{"compound": "CeOs4Sb12", "space_group": "Im-3", "method": "DFT (r2SCAN)", "ρ [g/cm3]": 9.58}
{"compound": "AuInSb", "space_group": "P3m1, No. 156", "method": "r2SCAN+rVV10", "DOS at the Fermi level (SOC included) [per eV per atom]": 0.50}
{"compound": "Pb2SnZnS4", "space_group": "P4/mmm, No. 123", "method": "SOGGA", "average volume per atom [Å^3/atom]": 22.9}
{"compound": "Nd2NiO4", "space_group": "I4/mmm, No. 139", "method": "PBEsol+DMFT", "highest long-lived on-site d-electron moment in the paramagnetic (PM) phase [Bohr magnetons]": 1.797, "maximum short-time (τ = 0) d-shell moment [Bohr magnetons]": 1.858}
{"compound": "CsRaSiO3(OH)", "space_group": "P21, No. 4", "method": "DFT (r2SCAN)", "CBM effective mass [mₑ]": 0.42}
{"compound": "Mg4Y3Cu2", "system": "(001) slab, ~8 Å thick, indexed on the ordered crystal's axes, outermost Y replaced by Sc", "method": "BEEF-vdW", "WF [eV]": 3.43}
{"compound": "Sc2GeSiO2", "space_group": "P-4m2, No. 115", "method": "DFT (r2SCAN)", "modulus of elasticity in shear [GPa]": 56, "Young's modulus [GPa]": 143}
{"compound": "Fe2CoSi", "space_group": "Immm, No. 71", "expt.": "Fe2CoSi (F-43m): saturation moment per atom = 1.22 μB (polycrystal, 5 K, SQUID magnetometry at 5 T)", "method": "DFT (r2SCAN)", "net spin moment [μ_B/atom]": 1.56}